First-principles data

1. tetragonal Mg2MoRu in P4mm: r²SCAN energy above hull 85 meV/atom, cohesive energy 3.84 eV/atom, states at Fermi level 0.30 per eV per atom, unenhanced Sommerfeld coefficient 2.80 mJ/(mol K²), density 6.00 g/cm³
2. orthorhombic PbCl3 in Pmmn: r2SCAN+rVV10 energy above hull 108 meV/atom, cohesive energy 2.80 eV/atom, states at Fermi level 0.11 per eV per atom, unenhanced Sommerfeld coefficient 1.08 mJ/(mol K²), density 4.84 g/cm³, formation energy with spin-orbit coupling -0.959 eV/atom
3. Ta5MnRu4 in P4/mmm: r²SCAN energy above hull 69 meV/atom, cohesive energy 7.13 eV/atom, states at Fermi level 0.76 per eV per atom, unenhanced Sommerfeld coefficient 18.0 mJ/(mol K²), density 14.67 g/cm³, formation energy with spin-orbit coupling -0.324 eV/atom
4. hexagonal ZrNbAs2 in P6_3mc: PBEsol+DMFT electronic heat capacity coefficient γ 6.164 mJ/(mol K²)
5. LaFe4Al8 in I4/mmm, -0.75% biaxial strain in the (001) plane: PBEsol+DMFT electronic heat capacity coefficient γ 131.7 mJ/(mol K²)
6. tetragonal NiCu4 in I4/m: PBEsol+DMFT electronic heat capacity coefficient γ 6.535 mJ/(mol K²)
7. tetragonal KMnCuAs2 in I-4m2: r²SCAN energy above hull 8 meV/atom, cohesive energy 3.20 eV/atom, states at Fermi level 0.32 per eV per atom, unenhanced Sommerfeld coefficient 3.75 mJ/(mol K²), density 4.63 g/cm³
8. orthorhombic Sc2TiPd3 in Cmmm: r²SCAN energy above hull 49 meV/atom, cohesive energy 4.92 eV/atom, states at Fermi level 0.69 per eV per atom, unenhanced Sommerfeld coefficient 9.78 mJ/(mol K²), density 7.30 g/cm³
9. TaPt9Sn2 in P4/mmm: r²SCAN energy above hull 14 meV/atom, cohesive energy 5.97 eV/atom, states at Fermi level 0.29 per eV per atom, unenhanced Sommerfeld coefficient 8.3 mJ/(mol K²), density 18.65 g/cm³, formation energy with spin-orbit coupling -0.473 eV/atom
10. CoNiAgCu in Pmm2, +1% uniaxial strain along [001], other dimensions held: PBEsol+DMFT electronic heat capacity coefficient γ 103.20 mJ/(mol K²)
11. tetragonal Sc2RuCu in P4/mmm: r²SCAN energy above hull 0.0 meV/atom, cohesive energy 5.05 eV/atom, states at Fermi level 0.60 per eV per atom, unenhanced Sommerfeld coefficient 5.68 mJ/(mol K²), density 6.32 g/cm³
12. orthorhombic Co2Ge (dicobalt germanide) in Pnma: r2SCAN+DMFT at 600 K with a fixed double counting magnetic ions' share of the states at the poorer edge of the gap by DMFT, taken as 0 if there is no gap or a wide band sets it 0.00 %, electronic heat capacity coefficient by DMFT 17.4 mJ/(mol K²)
13. cubic Al3MoO6 in Ia-3: harmonic phonons (r2SCAN+U, with PBEsol+U's Born charges) ratio of the lowest phonon gap's upper edge to its lower (1 if there is no gap) by r2SCAN+U 1.06, zero-point energy by r2SCAN+U 82.5 meV per atom, vibrational entropy at 298 K by r2SCAN+U 144 J/(mol K), harmonic heat capacity at 298 K by r2SCAN+U 170 J/(mol K)
14. cubic Cd4Be3Si3O12Te in P-43n: r²SCAN isochoric heat capacity (50 K) 80 J/(mol K), isochoric heat capacity (100 K) 172 J/(mol K), isochoric heat capacity (200 K) 299 J/(mol K), isochoric heat capacity (298 K) 384 J/(mol K), isochoric heat capacity (600 K) 504 J/(mol K), isochoric heat capacity (1000 K) 545 J/(mol K)
15. tetragonal Ni8CuRhAl10 in I4/mmm, under biaxial strain of +3% in the (001) plane: PBEsol+DMFT electronic heat capacity coefficient γ 21.04 mJ/(mol K²)
16. triclinic SrSb2F12 in P-1: r2SCAN+rVV10 isochoric heat capacity (50 K) 75 J/(mol K), isochoric heat capacity (100 K) 159 J/(mol K), isochoric heat capacity (200 K) 255 J/(mol K), isochoric heat capacity (298 K) 303 J/(mol K), isochoric heat capacity (600 K) 352 J/(mol K), isochoric heat capacity (1000 K) 366 J/(mol K)
17. amorphous Ge87Si13 oxide: r2SCAN+rVV10 (remark: a learned potential made the glass) vibrational entropy at 300 K 2.27 k_B per atom, zero-point energy 82.5 meV/atom
18. tetragonal ZnAu2SiTe4 in I-42m: r2SCAN+rVV10 energy above hull 103 meV/atom, cohesive energy 3.11 eV/atom, states at Fermi level 0.005 per eV per atom, unenhanced Sommerfeld coefficient 0.088 mJ/(mol K²), density 7.16 g/cm³, formation energy with spin-orbit coupling -0.081 eV/atom
19. ZrSiTe4 in Cmc21: r2SCAN+rVV10 vibrational entropy (50 K) 36.0 J/(mol K), vibrational entropy (100 K) 93.6 J/(mol K), vibrational entropy (200 K) 177.6 J/(mol K), vibrational entropy (298 K) 232.8 J/(mol K), vibrational entropy (600 K) 334.2 J/(mol K), vibrational entropy (1000 K) 410.4 J/(mol K)
20. monoclinic Os3P3Te2Se in P2_1/c, element: Te: r2SCAN+rVV10, harmonic, at constant volume harmonic heat capacity at 298 K by r2SCAN 197.1 J/(mol K)
21. rhombohedral Ba2IrAl2 in R-3m: r²SCAN energy above hull 26 meV/atom, cohesive energy 4.20 eV/atom, states at Fermi level 0.57 per eV per atom, unenhanced Sommerfeld coefficient 6.75 mJ/(mol K²), density 5.41 g/cm³, formation energy with spin-orbit coupling -0.518 eV/atom
22. tetragonal CoNi5Mg2C2 in I4/mmm: PBEsol+DMFT electronic heat capacity coefficient γ 30.72 mJ/(mol K²)
23. tetragonal Sc4Pd5Cu in P4/mmm: r²SCAN energy above hull 37 meV/atom, cohesive energy 4.85 eV/atom, states at Fermi level 0.56 per eV per atom, unenhanced Sommerfeld coefficient 13.2 mJ/(mol K²), density 7.64 g/cm³
24. MgCdTe2 in R3m: r2SCAN+rVV10 isochoric heat capacity (50 K) 45.2 J/(mol K), isochoric heat capacity (100 K) 72.8 J/(mol K), isochoric heat capacity (200 K) 90.8 J/(mol K), isochoric heat capacity (298 K) 95.6 J/(mol K), isochoric heat capacity (600 K) 98.8 J/(mol K), isochoric heat capacity (1000 K) 99.2 J/(mol K)
25. tetragonal Sc2TiIn in P4/mmm, at the lattice parameters of Sc2ZrIn: PBEsol+DMFT electronic heat capacity coefficient γ 14.232 mJ/(mol K²)
26. NiAg2Sn3 in P3m1: PBEsol+DMFT electronic heat capacity coefficient γ 8.496 mJ/(mol K²)
27. orthorhombic Ba3Pt4Al4 in Cmcm: r²SCAN isochoric heat capacity (50 K) 125 J/(mol K), isochoric heat capacity (100 K) 190 J/(mol K), isochoric heat capacity (200 K) 243 J/(mol K), isochoric heat capacity (298 K) 258 J/(mol K), isochoric heat capacity (600 K) 271 J/(mol K), isochoric heat capacity (1000 K) 273 J/(mol K)
28. AlB2-type NbB2 in P6/mmm, -1.6% biaxial strain in the (10-10) plane: PBEsol+DMFT electronic heat capacity coefficient γ 2.484 mJ/(mol K²) [experiment: NbB2 (P6/mmm): Sommerfeld coefficient = 2.22 mJ/(mol K²) (roughly, below 10 K, by relaxation calorimetry, on a polycrystal)]
29. cubic Zr4MoNi in F-43m: r²SCAN energy above hull 0.0 meV/atom, cohesive energy 5.70 eV/atom, states at Fermi level 0.80 per eV per atom, unenhanced Sommerfeld coefficient 11.28 mJ/(mol K²), density 7.23 g/cm³
30. Ni34Zr25Ti24P17 glass: r²SCAN (remark: a learned potential made the glass) states at Fermi level 0.77 per eV per atom, bare Sommerfeld coefficient 2.2 ×10⁻⁴ k_B/K per atom
31. BaCo2Si2, thin film exposing the (101) face, approximately 11 Å thick, indexed in the ordered unit cell, with Ge on the outermost Si sites: PBEsol+DMFT electronic heat capacity coefficient γ 16.040 mJ/(mol K²)
32. orthorhombic Co5In in Cmmm: r²SCAN energy above hull 138 meV/atom, cohesive energy 4.20 eV/atom, states at Fermi level 0.85 per eV per atom, unenhanced Sommerfeld coefficient 12.06 mJ/(mol K²), density 9.02 g/cm³